DFT results

Calculations on rock-salt MgSe (space group Fm-3m, No. 225) with r2SCAN yield a cell volume per atom of 20.4 Å³ per atom. Calculations on AsGaLi (space group P63/mmc, No. 194) with PBEsol yield a cell volume per atom of 16.9 Å³ per atom. With r2SCAN, we obtain for Sr3NiCmO6 (space group R-3c, No. 167) a cell volume per atom of 14.2 Å³ per atom. With revPBE, we obtain for ordered Ge0.125Si0.875 (space group P-4m2, No. 115) a cell volume per atom of 21.1 Å³ per atom. Calculations on NaRhSn (space group Pnma, No. 62) with PBEsol yield a cell volume per atom of 20.5 Å³ per atom. Calculations on BiBr6Cs2Ga (space group Fm-3m, No. 225) with r2SCAN+rVV10 yield a cell volume per atom of 37.2 Å³ per atom. With r2SCAN, we obtain for AlFe2V (space group Fm-3m, No. 225) a cell volume per atom of 11.3 Å³ per atom. Calculations on CoLaO2 (space group R-3m, No. 166) with r2SCANh yield a cell volume per atom of 18.2 Å³ per atom. With EAM (force field), we obtain for NiTi (space group P4/nmm, No. 129) (remark: doubtful: it relaxed to a cell whose proportions differ from the given one's by over 8%) a cell volume per atom of 14.3 Å³ per atom. When NiTi (P21/m) is measured, the volume is 13.69 Å³/atom (diffraction). Calculations on PdPtSi (space group P-62m, No. 189) with PET-OMAD-S (machine-learned potential) yield a cell volume per atom of 14.2 Å³ per atom. Calculations on ordered Si0.5Ge0.5 (space group R-3m, No. 166) with CHGNet 0.3.0 (machine-learned potential) yield a cell volume per atom of 22.0 Å³ per atom. Calculations on CdTe (under 1.5 GPa) with r2SCAN yield a cell volume per atom of 34.1 Å³ per atom. In experiments on CdTe (F-43m) at ambient pressure, the volume is 34.01 Å³/atom (diffraction). Calculations on chalcopyrite CuS2Tl (space group I-42d, No. 122) with r2SCAN+rVV10 yield a cell volume per atom of 21.9 Å³ per atom. Measurements on it find a volume of 21.87 Å³/atom (diffraction). With r2SCAN, we obtain for Th4C3N (space group Pm-3m) a cell volume per atom of 18.9 Å³ per atom. With MACE-MPA-0 (machine-learned potential), we obtain for NaNCO (space group R3m) a cell volume per atom of 15.0 Å³ per atom. Experiment gives NaNCO (R3m) a volume of 13.93 Å³/atom (diffraction). With r2SCAN+rVV10, we obtain for Ba4N2NaTl (space group Amm2, No. 38) a cell volume per atom of 31.1 Å³ per atom. With r2SCAN, we obtain for LiNi2Al3 (space group P-3m1) a cell volume per atom of 12.1 Å³ per atom. With r2SCAN+D3(BJ), we obtain for B1 BrNa (uniaxial strain ∥ [001]: -2%) a cell volume per atom of 25.2 Å³ per atom. Measurements on unstrained BrNa (Fm-3m) find a volume of 26.65 Å³/atom (305 K, diffraction). Calculations on wurtzite MgO (space group P63mc) with PBE yield a cell volume per atom of 12.2 Å³ per atom. In the lab, MgO (Fm-3m) shows a volume of 9.35 Å³/atom (300 K, diffraction). With PBEsol, we obtain for BaClI (space group F-43m) a cell volume per atom of 39.5 Å³ per atom. Calculations on MgPSe3 (space group R-3, No. 148) with PBE yield a cell volume per atom of 27.9 Å³ per atom. In the lab, MgPSe3 (R-3) shows a volume of 23.91 Å³/atom (diffraction). With r2SCAN+U, we obtain for Fe2CrMoO6 (space group R3) a cell volume per atom of 10.5 Å³ per atom. Calculations on CsIn2Sb3Zn (space group P42/mmc, No. 131) with r2SCAN+rVV10 yield a cell volume per atom of 35.1 Å³ per atom. Calculations on C2SiZr (space group P3m1, No. 156) (biaxially strained by -3% in the (0001) plane) with MACE-MPA-0 (machine-learned potential) yield a cell volume per atom of 13.0 Å³ per atom.